DFT results

MgZnTe2 [I-42d], -1% biaxial strain in the (110) plane by mBJ → theoretical E_g 2.89 eV
Pb2ZrS4 [Pbam] by DD-r²SCANH with spin-orbit coupling → theoretical E_g 1.55 eV
ordered MgS0.6Se0.4 [Immm] by GW (G₀W₀@PBE) → theoretical E_g 3.19 eV
Cs3 Er1 La2 Te6 [C2/m] by HSE06 (remark: 4f levels left out) → theoretical E_g 2.11 eV
As4 Ni4 Y3 [Immm] by HSEsol → theoretical E_g 0.00 eV
PbAc2MgO6 [P21/c] by HSE06 → theoretical E_g 3.50 eV
Be1 Cd3 Te4 [P-43m] by HSE12s → theoretical E_g 2.08 eV
Sb1 Si1 Te3 [R-3] by HSE06 with spin-orbit coupling → theoretical E_g 0.66 eV [experimental value: band gap = 0.6 eV (powder, optical absorption edge)]